DFT results

crystal & space group & system & expt. & functional & remark & result \\
\hline
ZnInGaO$_4$ (indium gallium zinc oxide) & #160 & Mn substitutional on Zn & - & r2SCAN with HSE06 band edges & - & zero-phonon line energy E$_{ZPL}$ for capture of an electron by the defect with charge +2 1.77 eV; reorganization energy for electron capture by the q = +2 defect 1.05 eV; avg. phonon energy (e⁻ capture at q = +2) 67 meV; lower bound to the Huang-Rhys S factor for electron capture at a centre in charge state +2 15.6 \\
Cs$_4$Mg$_3$H$_{10}$ & #64 & Li in an interstitial position, assuming phase equilibrium with the bulk decomposition products & - & r2SCAN with HSE06 band edges & further charges may be stable & energy of formation for net charge +1 with the electron chemical potential at the VBM -1.91 eV \\
BaMnPuO6 & P-31c & - & - & r2SCAN+U & - & m(Mn) 2.60 Bohr magnetons; m(Pu) 2.18 Bohr magnetons \\
Ru$_2$B$_3$ & #194 & - & - & HSE06 & - & density of electronic states g(E) within roughly 0.4 eV on either side of the Fermi level 0.145 states/eV per atom \\
R3m BaTiO3(11-20) on Fd-3m Si(100), fit 2 & - & - & - & r2SCAN+rVV10 with HSE06 band edges & - & band offset VBM(BaTiO$_3$) − VBM(Si) -3.06 eV; band offset CBM(BaTiO$_3$) − CBM(Si) -0.511 eV \\
BaMgPdGa2 & Imm2 & - & - & r2SCAN & - & abs(C$_Q$) for Mg 4.57 MHz; position of the highest-frequency peak in the magnesium NQR spectrum 1.36 MHz; zz component of the Pd electric-field-gradient tensor in its principal axis system 10.9 ×10²¹ V/m²; quadrupole asymmetry parameter for palladium 0.08; abs(C$_Q$) for Pd 175 MHz; position of the highest-frequency peak in the palladium NQR spectrum 52.3 MHz \\
ZnGa$_2$GeP$_4$ & #121 & - & - & r2SCAN & - & calculated smallest valence-to-conduction band separation at the same k-point 1.76 eV \\
MgZn$_7$SSe$_7$ & #156 & - & - & HSEsol+SOC & - & calculated band gap 2.2 eV \\
BaVO$_2$(SeO$_3$)F & #61 & (100) surface plane, O-terminated, with V beneath & - & r2SCAN & - & surface energy γ 0.4 J m⁻² \\
Ge$_3$Ga$_3$Sb$_3$SeS$_2$ & #157 & +1% [11$\bar{2}$0] uniaxial strain & - & MACE-MPA-0+D3(BJ) (machine-learned potential) & - & volume per atom 27 A^3/atom \\
KEuMo$_2$O$_8$ (potassium europium double molybdate) & #2 & at a temperature of 300 K & - & r2SCAN & - & lattice thermal conductivity along the a axis 1.8 W m⁻¹ K⁻¹; b-axis lattice thermal conductivity 1.7 W m⁻¹ K⁻¹; phonon thermal conductivity parallel to c 1.1 W m⁻¹ K⁻¹ \\
NbPt2 & Immm & Na substituting for Nb, 1 in 9 & - & HISS & - & density of electronic states g(E) within roughly 0.4 eV on either side of the Fermi level 0.398 states/eV per atom \\
GdCrTeO$_6$ & #163 & - & - & r2SCAN+U & - & spacing between the uppermost valence band and the next one of like spin 0.00 eV \\
NaGe$_2$N$_3$ & #36 & - & - & r2SCAN & - & bulk modulus K 152 GPa \\
Ti$_4$Nb$_2$C$_3$Sb$_3$ & #15 & - & - & r2SCAN & - & DOS at E$_F$ 0.52 per eV per atom \\
Pt14AgSb & Cmmm & - & - & r2SCAN & - & d$_{NN}$(Pt–Pt) 2.72 angstrom; distance between the nearest silver and antimony atoms 2.75 angstrom \\
TaFeRu$_2$ & #225 & 99Ru Mössbauer effect & - & r2SCAN & - & chemical isomer shift of Ru relative to ruthenium metal -0.14 mm/s; electric quadrupole interaction parameter eQV_zz for ruthenium 0.00 mm/s \\
ScSbO4 & P21212 & - & - & r2SCAN & - & a-axis lattice thermal conductivity at 300 K (r2SCAN, phonon BTE) 20.29 W m⁻¹ K⁻¹; κ$_L$ along b at 300 K (r2SCAN, phonon BTE) 16.69 W m⁻¹ K⁻¹; κ$_L$ along c at 300 K (r2SCAN-BTE) 12.81 W m⁻¹ K⁻¹; phonon mean free path at 50% cumulative lattice thermal conductivity at 300 K (BTE, r2SCAN) 70.3 nm; average LTC at 300 K excluding isotope scattering, from r2SCAN Boltzmann transport calculations 16.67 W m⁻¹ K⁻¹; four-phonon scattering rate of heat-carrying phonons normalized to their total rate at 300 K (Boltzmann equation, r2SCAN functional) 2.3 % \\
Ti$_2$CrZn & #123 & (110) surface plane, t$_{film}$ = 10.8 Å & - & HSE06 & doubtful: it includes the strain energy of another functional's geometry & surface energy γ 2.4 J m⁻² \\
NiAl (nickel monoaluminide) & #198 & - & NiAl (Pm-3m): volume 11.96 Å³/atom (diffraction) & PET-OMAD-S (machine-learned potential) & - & volume per atom 12 A^3/atom \\
Cr(110) on top of TiB(210) & - & - & - & r2SCAN+rVV10 & - & interface separation energy 4.15 J m⁻²; metal–substrate work of adhesion W$_a$ (not exceeding 2σ_metal) 4.15 J m⁻²; interfacial distance 1.80 angstrom \\
La$_3$CrN$_5$ & #140 & - & - & r2SCAN & - & distance between the nearest chromium and nitrogen atoms 1.72 angstrom; distance between the nearest lanthanum and nitrogen atoms 2.52 angstrom \\
CaZn$_2$S$_3$ & #12 & - & - & HSE06 & - & calculated band gap 2.6 eV \\
Ni$_2$Si(101)/AlP(110) junction & - & - & - & r2SCAN+rVV10 & - & closest atomic contact across the interface 2.16 angstrom; interfacial dipole shift 0.18 eV \\